Calculated properties

formula, space group, case, method, remark, result, experimental value
Sr4MgO5, "I4/mmm, tetragonal", -, DFT-PBEsol, -, mh* (harmonic average over directions) 0.944 mₑ, -
AgHg2AlS4, I-42m, "neutral S vacancy, S-rich", DFT-r2SCAN, -, defect formation energy 1.90 eV, -
Ge3SeS2, P21/m, interstitial S, r2SCAN+rVV10 with HSE06 band edges, further charges may be stable, (0/−2) defect level above the top of the valence band 0.72 eV; (0/−2) defect level below the bottom of the conduction band 0.18 eV, -
NaBaNpBr6, "P-31c, trigonal", -, r2SCAN+U, -, net magnetic moment μ 0.44 μ_B/atom, -
TaNb4VC3, P3m1, -, PET-OMat-S (machine-learned potential), -, heat of formation -0.50 eV/atom, -
SrY2O4, Pnma, "La on Sr's site, in the growth that favours it most", r2SCAN with HSE06 band edges, further charges may be stable, formation energy at the VBM for charge state +1 -4.08 eV; formation energy at the VBM for charge state -1 6.08 eV, -
U2Cu2As3O, "P4/nmm, tetragonal", -, DFT-r2SCAN, -, number of electrons in occupied 6d states per U atom 2.2; U 6d-band center vs. EF (occupied states) -4.15 eV; number of electrons in occupied 5f states per U atom 2.9; U 5f-band center vs. EF (occupied states) -0.77 eV; number of electrons in occupied 3d states per Cu atom 9.7; Cu 3d-band center vs. EF (occupied states) -3.18 eV, -
tetragonal potassium niobate, -, -, DFT-r2SCAN, without LO-TO splitting, maximum zone-center phonon frequency (no LO-TO splitting) 618 cm-1, "KNbO3 (orthorhombic perovskite, Amm2): highest zone-centre phonon 602 cm⁻¹ (ceramic, 300 K, Raman scattering)"